Simulation summary

Compound  Space group  Case  Method  Remark  Result  measured
GeAs2Se4  R-3m  -  HSE06  -  calculated VBM–CBM gap 0.83 eV  -
CaCuMnTe3  P21/m  -  r2SCAN+rVV10  -  bulk modulus K 40 GPa  -
CuInTiTe$_{3}$  #11  -  r2SCAN+rVV10  -  plasma frequency 0.67 eV; √⟨v_F²⟩ 2.04 ×10⁵ m/s; product of resistivity and mean free path 258 ×10⁻¹⁶ Ω m²; minimum plasma frequency 0.36 eV; maximum plasma energy ħω_p 0.92 eV; resistivity–mean free path product along the best axis 146 ×10⁻¹⁶ Ω m²  -
Ca$_{2}$Co$_{2}$CP$_{2}$  #12  -  r2SCAN  -  average Bader volume per Ca atom 12.8 Å3; average Bader volume per Co atom 12.1 Å3; average Bader volume per C atom 13.7 Å3; average Bader volume per P atom 22.6 Å3  -
Co$_{3}$RhIr$_{12}$  #123  -  r2SCAN  -  avg. Bader charge (Co) 0.63 e; avg. Bader charge (Rh) 0.18 e; avg. Bader charge (Ir) -0.17 e  -
Cs$_{2}$LaTa$_{6}$O$_{3}$Br$_{15}$  #163  -  r2SCAN+rVV10  -  energy above hull (E$_{hull}$) 0.0 meV/atom; cohesive energy 4.92 eV atom⁻¹; calculated density 6.48 g/cm3; ΔH$_{f}$ (incl. SOC) -1.713 eV atom⁻¹  -
ZnBe3O4  I-42m  (103) surface, ending in half a plane of Zn over O  r2SCAN  -  average surface formation energy 1.72 J/m²; unoccupied surface-state depth (E$_{c}$ − E$_{ss}$) 1.42 eV; average of the principal surface stresses (mean of both faces, tension positive) 0.9 N/m  -
8H-zinc sulfide  -  -3.6% (10$\bar{1}$0) biaxial strain  r2SCAN  -  volume 18.8 A^3/atom  unstrained ZnS (8-layer polytype, P63mc): volume 19.71 Å³/atom (diffraction)
Mg$_{5}$ZnSe$_{2}$Te$_{4}$  #156  -  r2SCAN0  -  calculated lowest direct bandgap 3.407 eV  -
Ta$_{5}$Mn$_{4}$Ni  #123  +3% (001) biaxial strain  MACE-MPA-0 (machine-learned potential)  -  volume 14.8 A^3/atom  -
Mg$_{2}$Cd$_{3}$S$_{3}$Se$_{2}$  #44  (100) slab, slab thickness = 6.2 Å  HSE06  -  surface EA 3.53 eV  -
OsPt$_{5}$  #65  -  HSE06  -  lowest ω$_{opt}$(Γ) (< 0 if imaginary) 96.50 cm^-1  -
Y$_{4}$Bi$_{2}$S$_{9}$  #165  -  r2SCAN+rVV10  -  bismuth electric field gradient (V$_{zz}$) -1.19 ×10²¹ V/m²; Bi quadrupolar asymmetry parameter η$_{Q}$ 0.00; magnitude of the Bi quadrupole coupling constant 12.1 MHz; highest-frequency Bi NQR line 2.02 MHz  -
Na4GaIr3S8  R-3m  -  r2SCAN shifted to the HSE06 gap  -  long-wavelength limit of the optical refractive index n$_{∞}$ 2.70; optical dielectric constant 7.28; refractive index n (λ = 589 nm) 2.94; static electronic birefringence 0.411; Δn at 589 nm 0.509; threshold energy for direct absorption of 1 per micrometer 2.33 eV  -
Sr$_{3}$Ga$_{3}$SbSi$_{2}$O$_{14}$  #150  holes  r2SCAN with spin–orbit coupling  The holes are so heavy that they may hop rather than move in bands, which the calculation assumes  maximum PF/τ at 300 K 9.7 ×10¹⁰ W/(m K² s); maximum PF/τ at 600 K 11 ×10¹⁰ W/(m K² s); maximum PF/τ at 900 K 11 ×10¹⁰ W/(m K² s)  -
alpha-magnesium orthosilicate  -  interstitial H  DD-RSH-CAM  -  transition level (1+/1-) above E$_{v}$ 6.21 eV; transition level (1+/1-) below E$_{c}$ 2.90 eV  -